## CaGa2Se4 (Cccm)
r²SCAN+rVV10 results
calculated band gap: 2.09 eV

## Au2Ga7Tb (I4/mmm)
DFT (r2SCAN) results
remark: 4f moments left out
magnetic moment: 0.00 μB/atom

## fluorite-type H2La (Fm-3m)
DFT-PBE results
elastic constant C44: 48.52 GPa
Poisson's ratio (Hill average): 0.287
longitudinal speed of sound in a polycrystal: 4.682 km/s
transverse speed of sound in a polycrystal: 2.560 km/s
elastic Debye temperature: 343.9 K
measured: Debye temperature 348 K (calorimetric, low-temperature heat capacity)

## CaO4W (I4_1/a)
DFT-PBEsol results
volume: 12.8 Å³/atom
measured: volume 13.02 Å³/atom (298 K, diffraction)

## SrMg2Sb2 (P-3m1), on the lattice of CaMg2Sb2
DFT (LDA) results
electron effective mass: 0.29 m_e

## Ir2Si2Th (I4/mmm)
DFT (r2SCAN) results
volume: 17.1 Å³/atom

## In2Li2Zn (P4/m), wavelength: 300, thickness: 10
r²SCAN, for the best-conducting or the mean polarisation results
energy of the lowest plasmon for the best-conducting or the mean polarisation: 11.70 eV

## Nb2Zn3Ga3 (R-3m)
DFT (r2SCAN) results
magnetic moment: 0.00 μB/atom

## AlO4W (C2/m)
r²SCAN+rVV10 with independent particles and HSE06's gap, at 589 nm results
birefringence at 589 nm, if that lies below the direct gap: 0.519
refractive index at 589 nm, if that lies below the direct gap: 2.43

## hcp Li
DFT (r2SCAN) results
elastic constant C13: 4.26 GPa
elastic constant C33: 29.84 GPa
elastic constant C44: 4.02 GPa
Drude plasma energy (mean over directions): 6.791 eV
Drude plasma energy (in the basal plane): 6.797 eV
Drude plasma energy (along c): 6.780 eV
measured: Li (Im-3m): plasma energy 6.4 eV (by fitting optical data), plasma energy 6.4 eV (Drude fit to optical data)

## Ti2HfCN2 (I4/mmm), (110) surface, 4.4 Å film
DFT-PBE results
mean distance to the nearest neighbour: 2.102 Å
distance between the film's outermost nuclei: 2.297 Å
shortest distance between two atoms: 2.049 Å

## HO2Rh (R3m)
DFT (r2SCAN) results
volume: 9.3 Å³/atom

## B1 CsH
DFT-PBE results
Poisson's ratio (Hill average): 0.199
longitudinal speed of sound in a polycrystal: 2.331 km/s
transverse speed of sound in a polycrystal: 1.429 km/s
elastic Debye temperature: 146.1 K

## Mo3Ru5 (Pmm2), -1.5% (001) biaxial strain
DFT-PBE results
volume: 14.3 Å³/atom

## As4Cu3La3 (I-43d)
DFT (r2SCAN) results
density: 7.16 g/cm³
cohesive energy: 4.53 eV/atom

## Bi2SSeTe (R3m), two-dimensional crystal, layer number N = 1
PBE+D3(BJ) results
cleavage energy: 0.43 J/m2

## B4Lu3Pu2 (P-3m1)
DFT-PBE results
largest atomic moment: 4.84 μB
magnetisation: 0.00 T
size of the spin polarisation at Fermi level: 0.0 %
lead of parallel spins over the best other order: -158 meV per magnetic atom

## Ba2InTe5Y (Cmc2_1)
r²SCAN+rVV10 results
magnetic moment: 0.00 μB/atom

## YFeSbO6 (P312)
r²SCAN+U results
formation energy: -2.21 eV/atom

## As3Mg5Rh8 (Pm-3m)
DFT (r2SCAN) results
formation energy: -0.51 eV/atom

## HoIn9 (Cmmm)
DFT (r2SCAN) results
formation energy: -0.17 eV/atom

## Os (P6_3/mmc), under an applied pressure of 1.5 GPa
DFT-PBEsol results
resistivity from phonons at 300 K (in the basal plane): 7.903 μΩ cm
resistivity from phonons at 300 K (along c): 5.299 μΩ cm
electron-phonon coupling constant λ: 0.408
electrons' mean free path at 300 K: 8.815 nm
measured: Os (P63/mmc) at ambient pressure: resistivity 8.1 μΩ cm (polycrystal, 273 K, handbook value), electron–phonon coupling constant 0.39 (empirical, from tunnelling, Tc and specific heat); Os (hcp, P63/mmc) at ambient pressure: resistivity 9.66 μΩ cm (298 K)

## LiLu4AlSe8 (F-43m)
DFT-PBEsol results
hole mass (harmonic mean over directions): 0.390 m_e

## NbFeSb (F-43m)
DFT (r2SCAN) results
lowest optical phonon at the zone centre (negative if imaginary): 209.2 cm⁻¹